DFT results

Crystal & Symmetry & Case & experiment & Method & Remark & Result \\
\hline
Mn2(SO3)(OH)2 & Pnma & - & - & r2SCAN+SOC & - & magnetic anisotropy constant 0.15 MJ/m³; magnetic anisotropy energy 0.051 meV per magnetic atom \\
Hf(AsO4)F & C2/m & - & - & hybrid DFT (HSE06) & - & electronic permittivity 3.19; refractive index 1.78; birefringence 0.052; reflectance below the gap 0.079; electronic polarisability 9.01 Å³ per formula unit \\
Tm2OS2 & P21/c & - & - & DFT (r2SCAN) & - & shear modulus 50.6 GPa; Young's modulus 131 GPa; Poisson ratio 0.29; density 7.57 g/cm³; hydrostatic bulk modulus 103 GPa; universal anisotropy index 0.25 \\
Ca3Pd7Ag2 & R-3m & - & - & DFT (r2SCAN) & - & states at the Fermi level 0.36 per eV per atom \\
magnesium aluminum selenide Mg3Al2Se6 & R3 & temp. 600 K & - & r2SCAN+rVV10 & - & median free path (heat carriers) 34 nm; median speed (heat carriers) 2.0 km/s; median lifetime (heat carriers) 16 ps \\
a-Si-H (49 at.% H, balance Si, mass density 1.983 g cm⁻³) & - & - & - & r2SCAN+rVV10 & a learned potential made the glass & electronic dielectric constant 8.86; static dielectric constant 10.8 \\
intermetallic Mg4Pt5In & P4/mmm & - & - & DFT (r2SCAN) & - & states at Fermi level with spin-orbit coupling 0.25 per eV per atom \\
junction between In0.75Ga0.25As and AlAs0.625Sb0.375 on AlAs0.25Sb0.75(001) & - & - & - & HSE06+SOC & - & electron barrier from the first layer into the second 0.972 eV; hole barrier from the first layer into the second 0.0359 eV; calculated first layer's gap 0.319 eV; calculated second layer's gap 1.33 eV \\
CoNi8 & I4/mmm & - & - & DFT (r2SCAN) & - & calculated band gap 0.00 eV \\
intermetallic Hf2ZrCu6 & P6/mmm & - & - & DFT (r2SCAN) & - & volume 14.9 Å³/atom \\
Ba3WO6 & R-3 & at 600 K & - & DFT (r2SCAN) & - & lattice thermal conductivity 1.6 W/(m K); isotopically pure lattice thermal conductivity 1.6 W/(m K); lattice thermal conductivity in 100 nm grains 1.3 W/(m K); lattice thermal diffusivity 0.75 mm²/s; isochoric heat capacity 2.13 MJ/(m³ K); heat capacity weighted anharmonic linewidth percent of frequency 6.8 \\
CaPO3F·2H2O & P-1 & - & - & r2SCAN+rVV10 & - & electron effective mass 0.54 m_e \\
erbium monosilicide & Cmcm & - & volume 20.49 Å³/atom (diffraction) & DFT (r2SCAN) & - & volume 20.8 Å³/atom \\
vanadyl arsenate & Cc & - & - & DFT (r2SCAN) & - & field gradient Vzz (V) 1.58 ×10²¹ V/m²; field gradient's asymmetry (V) 0.92; quadrupole coupling size (V) 1.99 MHz; highest NQR line (V) 0.388 MHz; field gradient Vzz (As) -3.35 ×10²¹ V/m²; field gradient's asymmetry (As) 0.79 \\
intermetallic Sc4NiRu2 & R-3m & - & - & DFT (r2SCAN) & - & resistivity times mean free path along worst axis 31.2 ×10⁻¹⁶ Ω m² \\
potassium manganese selenide K2MnSe3 & C2/c & - & - & hybrid DFT (HSE06) & - & calculated band gap 0.00 eV \\
gallium titanium oxide Ga4TiO8 & C2/m & temp. 600 K & - & DFT (r2SCAN) & - & median speed (heat carriers along the worst direction) 2.2 km/s; median lifetime (heat carriers along the worst direction) 3.4 ps \\
gadolinium platinum antimonide GdPtSb & F-43m & - & - & r2SCAN and HSE06 & - & electronic permittivity 16.1; ionic permittivity 1.27; refractive index 4.01; birefringence 0.000; reflectance below the gap 0.361; electronic polarisability 14.5 Å³ per formula unit \\
barium aluminum hydride Ba2AlH7 & C2/c & - & - & r2SCAN+rVV10 & - & formation energy -0.55 eV/atom \\
K2Hf3OF12 & R-3m & temp. 600 K & - & DFT (r2SCAN) & - & median free path (heat carriers) 7.9 nm; median speed (heat carriers) 2.2 km/s; median lifetime (heat carriers) 2.5 ps \\
ordered AgAlTe0.5S1.5 & C2 & S-on-Al antisite defect & - & r2SCAN with HSE06 band edges & - & unpaired electrons (charge +2) 1; unpaired electrons (charge +1) 0.00; unpaired electrons (charge 0) 1; unpaired electrons (charge -1) 0.00; unpaired electrons (charge -3) 0.00 \\
rubidium thallium antimonide Rb2TlSb2 & C2/m & - & - & r2SCAN+rVV10 & - & electrons per atom (filled shells, Rb 4p) 6.0; band centre from the Fermi level (filled shells, Rb 4p) -12.24 eV; electrons per atom (filled shells, Tl 6s) 1.7; band centre from the Fermi level (filled shells, Tl 6s) -6.02 eV; electrons per atom (filled shells, Tl 6p) 1.7; electrons per atom (filled shells, Sb 5s) 1.7 \\
actinium bismuth iridium oxide Ac2BiIrO8 & P-1 & - & - & DFT (r2SCAN) & - & electrons per atom (filled shells, Ac 5f) 0.4; band centre from the valence band top (filled shells, Ac 5f) -2.57 eV; electrons per atom (filled shells, Ir 5d) 6.2; band centre from the valence band top (filled shells, Ir 5d) -4.26 eV; electrons per atom (filled shells, O 2p) 4.8; band centre from the valence band top (filled shells, O 2p) -2.72 eV \\
Tl2MnSiSe4 & I-42m & - & - & r2SCAN+rVV10 & - & field gradient Vzz (Tl) -6.29 ×10²¹ V/m²; field gradient's asymmetry (Tl) 0.46; field gradient Vzz (Mn) -3.30 ×10²¹ V/m²; field gradient's asymmetry (Mn) 0.00; quadrupole coupling size (Mn) 26.4 MHz; highest NQR line (Mn) 7.91 MHz \\